r2SCAN+rVV10 run on P4/nmm BiOF(001) on Pbca PdSe2(001) finished: work of separation = 0.366 J m-2, d_min (film–substrate) = 2.93 Å, interfacial dipole shift = 0.118 eV
r²SCAN run on Ni2Sb3As (space group Pm) finished: partial DOS of Ni 3d states at E_F per eV and Ni atom = 0.41, partial DOS of Sb 5s states at E_F per eV and Sb atom = 0.062, partial DOS of Sb 5p states at E_F per eV and Sb atom = 0.30, partial DOS of As 4s states at E_F per eV and As atom = 0.054, partial DOS of As 4p states at E_F per eV and As atom = 0.29
r²SCAN run on YFe2Al10 (space group Cmcm) (remark: metallic, and in good metals electrons carry most of the heat) finished: bulk-to-shear modulus ratio = 1.35, longitudinal speed of sound = 7.21 km/s, transverse acoustic velocity = 4.40 km/s, average elastic wave velocity v_m = 4.85 km/s, Debye temperature T_D = 582 K, lower limit of lattice thermal conductivity = 1.4 W m⁻¹ K⁻¹
r2SCAN with HSE06 band edges run on CuGaTeS (space group Cc), Ga on the Cu site, under the most favorable growth conditions for the defect (remark: further charges may be stable) finished: formation energy ΔE_f with the Fermi level at the center of the bandgap = 1.50 eV
r²SCAN run on Ti2ZnC (space group P63/mmc) finished: one-dimensional r.m.s. amplitude of vibration of titanium atoms at 0 K = 0.039 Å, one-dimensional r.m.s. amplitude of vibration of zinc atoms at 0 K = 0.055 Å, one-dimensional r.m.s. amplitude of vibration of carbon atoms at 0 K = 0.052 Å
r²SCAN run on Er2Au (space group Pnma) finished: volume-specific absorption cross-section σ_abs/V of a small sphere in H₂O (400–700 nm) = 20 μm²/μm³, volume-specific absorption cross-section σ_abs/V of a small sphere in H₂O (700–1350 nm) = 5.8 μm²/μm³
r²SCAN run on MgSn(AsO4)2 (space group C2/m), 600 K finished: κ_L along a = 4.1 W m⁻¹ K⁻¹, κ_L along b = 5.6 W m⁻¹ K⁻¹, lattice thermal conductivity along the c axis = 3.3 W m⁻¹ K⁻¹
r²SCAN run on VTaC2 (space group P3), neutral vanadium monovacancy (6-fold site), 36-atom host supercell finished: average displacement of first-nearest-neighbor atoms away from the defect site = 0.371 Å, largest atomic shift in the host crystal = 0.590 Å
PBEsol0 run on beta-InSe finished: computed energy gap = 1.66 eV; vs lab value: band gap = 1.34 eV (as the energy of the lowest free exciton, at 17 K, by optical absorption, on a single crystal)
r²SCAN run on Sr2CaPd6Pt3 (space group R-3m) finished: ΔE_f = -0.58 eV/atom
r²SCAN run on Er3CuSiS7 (space group P63) finished: frequency of the highest polar LO mode = 572 cm^-1
r²SCAN run on Y2AuGa3 (space group Cm) finished: average Bader volume per Y atom = 16.2 Å3, average Bader volume per Au atom = 27.1 Å3, average Bader volume per Ga atom = 20.9 Å3
r2SCAN+rVV10 with HSE06 band edges run on cubic CoSi2(110)/tetragonal Si3Ge(112) [diamond structure (110)] contact (remark: this method failed a lab check: a barrier's change between two metals on one substrate) finished: n-type SBH = 0.383 eV, p-type SBH = 0.442 eV
r²SCAN run on Tb2Ni12As7 (space group P-6) finished: elastic stiffness C11 = 243 GPa, elastic stiffness C12 = 133 GPa, elastic stiffness C13 = 114 GPa, elastic stiffness C33 = 234 GPa, elastic stiffness C44 = 48.4 GPa
GGA-PBEsol run on Zr3AlC (space group Pm-3m), (001)-plane biaxial strain: +0.5% finished: computed energy gap = 0.00 eV
HSE run on ordered Sr0.5Ca0.5SnTe2 (space group P2/m) finished: computed energy gap = 1.55 eV
r2SCAN+rVV10 run on MgPd9P12 (space group P21/c), non-spin-polarized finished: mean atomic volume = 16.2 Å^3/atom
r2SCAN+rVV10 run on (101)-oriented ordered Sr0.75Ca0.25TiO3 surface (space group C2) finished: surface energy per unit area = 1.48 J m-2
r²SCAN run on stannite-type CuZn2GaSe4 finished: mean atomic volume = 22.3 Å^3/atom
HSE12s+SOC run on ordered ScMoSn0.75Ge0.25 (space group I4mm), in the unit cell of Sc4Nb4Sn3Ge finished: electronic DOS in a window of about ±0.4 eV centered on the Fermi energy = 0.705 states/eV per atom
r²SCAN run on ordered TaW2.5Mo0.5 (space group Pbam) finished: hyperbolic bandwidth = 0.00 eV, mean imaginary dielectric constant ε₂ due to interband transitions at wavelengths of 800 to 2500 nm = 31
r²SCAN run on Ba5PdAu2N (space group Cmc21) finished: d_NN(Ba–N) = 2.41 Å, d_NN(Ba–Pd) = 3.16 Å, d_NN(Ba–Au) = 3.27 Å
r2SCAN with HSE06's shift run on amorphous Te48S28Ge24 (remark: a learned potential made the glass; this method failed a lab check: Tauc gap, between like materials) finished: computed Tauc-plot optical bandgap = 1.010 eV
r²SCAN run on β-Ta (space group P-421m) finished: EPC constant λ = 0.65, share of the total EPC constant due to the three lowest-frequency phonon branches = 9 %, superconducting transition temperature = 2.6 K, T_c (anisotropic) = 3.2 K, superconducting transition temperature from the McMillan formula = 2.9 K, Allen–Dynes T_c = 3.0 K; vs lab value: Ta (Im-3m): electron–phonon coupling constant = 0.68 (tunnelling); Ta (bcc, Im-3m): superconducting temperature = 4.48 K